| compound | space group | method | remark | formation energy [eV/atom] | observed |
|---|---|---|---|---|---|
| AuSiP | R3m | r2SCAN+D4 | - | -0.23 | - |
| cubic intermetallic MnPt | Pm$\bar{3}$m | r2SCAN meta-GGA | - | -0.59 | - |
| monoclinic ScYSi$_2$O$_7$ | C2 | DFT (PBE) | doubtful: it includes the strain energy of another functional's geometry | -3.19 | - |
| TiVC2 | P4/mmm | r2SCAN meta-GGA | - | -0.80 | - |
| trigonal InBPAs | P3m1 | PBE+rVV10L | doubtful: it includes the strain energy of another functional's geometry | 0.12 | - |
| tetragonal ordered Fe$_2$Ge$_{0.25}$Si$_{0.75}$O$_4$ | P$\bar{4}$m2 | r2SCAN+U | - | -2.07 | - |
| HfMoC | R3m | PET-OMAD-S (machine-learned potential) | - | -0.45 | - |
| CoNbO4 | P2/c | r2SCAN+U | - | -2.20 | - |
| rhombohedral manganese molybdenum oxide MnMo$_2$O$_4$ | R$\bar{3}$m | r2SCAN+U | - | -1.98 | - |
| monoclinic BiI$_2$Cl | C2/m | r2SCAN+rVV10 | - | -0.72 | - |
| tetragonal ordered Hf$_{0.5}$Zr$_{0.5}$WN$_2$ | I$\bar{4}$m2 | DFT (PBEsol) | - | -0.93 | - |
| anatase-type ZrO$_2$ | - | r2SCAN meta-GGA | - | -3.70 | ZrO2 (monoclinic, P21/c): formation enthalpy -1100 kJ/mol (298 K) |
| tetragonal ruthenium oxide RuO$_2$ | P4$_2$/mnm | DFT-LDA | - | -1.51 | formation enthalpy -305.1 kJ/mol, or -1.054 eV/atom (298 K, Kubaschewski thermochemical tables) |
| Ti2I3Cl3 | P-62m | r2SCAN+U | - | -1.39 | - |
| cubic intermetallic PtCdSn | F$\bar{4}$3m | r2SCAN+rVV10 | - | -0.44 | - |
| hexagonal silver iodide AgI | P6$_3$/mmc | r2SCAN+rVV10 | - | -0.25 | AgI (phase not stated): formation enthalpy -61.84 kJ/mol (298 K) |